| formula | symmetry | measured | functional | bulk elastic modulus [GPa] |
|---|---|---|---|---|
| hafnium monosilicide | Cmcm | - | DFT (PBEsol) | 163 |
| TlInO₂(OH)₂ | Pm | - | r2SCAN+rVV10 | 124 |
| BiSbS₃ | R3m | - | r2SCAN meta-GGA | 24 |
| BaGeMoO6 | P312 | - | r2SCAN meta-GGA | 102 |
| CrSi₄O₁₀ | P-1 | - | r2SCAN+U | 41 |
| Rb2SnSiTe4 | P21/c | - | r2SCAN+rVV10 | 16 |
| CaLaSi₂Te₆ | R3 | - | r2SCAN+rVV10 | 24 |
| In₂Ga₃As₄Sb | I-4m2 | - | PET-MAD-S 1.6 (machine-learned potential) | 56 |
| TiRh₂Al₃ | P4/mmm | - | r2SCAN meta-GGA | 163 |
| ScAuIn | F-43m | - | r2SCAN meta-GGA | 92 |
| Ir2FeSn | P4/mmm | - | r2SCAN meta-GGA | 223 |
| Pd2SnS3 | P-3m1 | - | r2SCAN meta-GGA | 55 |
| NbMnNiPt | Pmmm | - | r2SCAN meta-GGA | 193 |
| rocksalt chromium mononitride | - | bulk modulus 257 GPa (powder, 300 K, synchrotron X-ray diffraction in a large-volume press) | revPBE | 236 |
| Mg₄P₆N₁₂Te | I-43m | - | r2SCAN meta-GGA | 153 |
| C₃H₂N₂O₃ | P2₁/c | - | r2SCAN+rVV10 | 21 |
| Li₂RhBi | F-43m | - | r2SCAN+rVV10 | 81 |
| Sc₆GeP₂Se₃ | C2/m | - | r2SCAN meta-GGA | 90 |
| La2Ir2Al2Ga | C2/m | - | r2SCAN meta-GGA | 104 |
| Ba₄O₃ | P-43m | - | DFT (PBEsol) | 35 |
| In₅P₄Sb | Cm | - | DFT (PBEsol) | 60 |
| Nb4WMo5 | P4/mmm | - | r2SCAN meta-GGA | 238 |
| NaAl₄W₃Re₄O₂₇ | Pmc2₁ | - | r2SCAN meta-GGA | 118 |
| YMg₂Rh | Cmcm | - | r2SCAN meta-GGA | 68 |